Calculations on TiW4C5 [R-3m] with r2SCAN yield a volume per atom of 10 A^3/atom.
With GFN1-xTB (tight binding), we obtain for BN [F-43m] a computed min. direct gap of 9.876 eV. Experiment gives BN (hexagonal layered, P63/mmc) a smallest direct gap of 6.36 eV (film, 300 K, photocurrent excitation spectroscopy).
With r2SCAN+rVV10, we obtain for SiAsO3F [Pnma] a formation energy from the elements of -2.4 eV per atom.
Calculations on Ca3Ni2BN4 [P-4m2] with r2SCAN yield an ω_max(Γ) without LO-TO splitting of 1744 1/cm, a wavenumber of the softest optical phonon of 48 1/cm and a r.m.s. frequency √⟨ω²⟩ of the vibrational modes of 529 1/cm.